With r2SCAN, we obtain for LiMg2In (F-43m) a magnetic moment per atom of 0.00 μ_B/atom.

With r2SCAN+D4, we obtain for hexagonal silver iodide AgI (P$\bar{6}$m2) a magnetic moment per atom of 0.00 μ_B/atom.

With r2SCAN+rVV10, for the best-conducting or the mean polarisation, we obtain for orthorhombic scandium rhodium phosphide ScRhP (Pnma) an energy of the first plasmon for the polarisation of highest conductivity or averaged over polarisations of 20.16 eV.

Calculations on rhombohedral Al$_{4}$C$_{3}$ (P = 10 GPa) with PBE yield a V/N of 11.0 Å³ per atom. When Al4C3 (R-3m) at ambient pressure is measured, the volume is 11.42 Å³/atom (diffraction).

Calculations on orthorhombic Bi1 Cl2 F1 (Pnma) with r2SCAN+rVV10 (remark: without LO-TO splitting) yield a highest phonon wavenumber at q = 0 (without LO–TO splitting) of 415 1/cm.

Calculations on RhPdAs (P-62m) with r2SCAN yield a formation energy of -0.48 eV atom⁻¹.

Calculations on sphalerite ZnTe with PBEsol yield a V/N of 27.9 Å³ per atom. As measured, it has a volume of 28.22 Å³/atom (diffraction).

Calculations on 3R-TaSe$_{2}$ with rev-vdW-DF2 yield a crystallographic density D$_{x}$ of 8.53 g/cm³ and a DOS at the Fermi level of 0.89 per eV per atom. Experiment gives it a density of 8.6 g/cm³ (3R).

With r2SCAN, we obtain for orthorhombic I1 O1 Ti1 (Pmmn) a lowest of the three principal plasma energies of 0.30 eV, a solar absorptivity of a planar surface of 63 %, a −Re(ε)/Im(ε) at a wavelength of 633 nm of 0.00, a reflectivity at 633 nm of 31 %, a luminous transmittance in daylight (10 nm film) of 63 % and a difference in %R between polarizations (λ = 633 nm) of 22 points.

Calculations on tetragonal calcium indium telluride CaIn$_{2}$Te$_{4}$ (I422) with r2SCAN+rVV10 (remark: without LO-TO splitting) yield a highest phonon wavenumber at q = 0 (without LO–TO splitting) of 199 1/cm.

With r2SCAN+rVV10, we obtain for RbB2F7 (P1) a V/N of 13.3 Å³ per atom.

Calculations on orthorhombic strontium rhenium oxide SrReO$_{3}$ (Imma) with HSE06 yield an average altermagnetic spin splitting (HSE06) of 0.020 eV.